Calculated properties

crystal & space group & case & experimental value & theory & remark & result \\
\hline
Rh40Be19Si21 & I4/m & - & - & r2SCAN meta-GGA & - & elastic modulus (E) 272 GPa \\
C2H4O2N2 & P21/c & - & - & r²SCAN+rVV10 & - & zz component of the N electric-field-gradient tensor in its principal axis system 8.71 ×10²¹ V/m²; N-site field-gradient asymmetry parameter 0.88; N quadrupolar coupling magnitude 4.30 MHz; highest N NQR frequency 4.17 MHz \\
AlRu & P4/mmm & - & AlRu (Pm-3m): resistivity = 14.3 μΩ cm (polycrystal, 300 K, van der Pauw) & r2SCAN meta-GGA & - & phonon contribution to the basal-plane electrical resistivity at room temperature 6.816 μΩ cm; ρ$_c$ (phonon-limited, 300 K) 6.815 μΩ cm; electron-phonon coupling strength λ 0.383; electronic mean free path at room temperature 8.838 nm \\
NiPtSc$_3$Ti & P4/mmm & 1 + 1 superlattice & - & GGA-PBEsol & doubtful & density of states N(E) averaged over approximately E$_F$ ± 0.4 eV 0.914 states/eV per atom; highest spin magnetic moment among all atomic sites 0.836 Bohr magnetons \\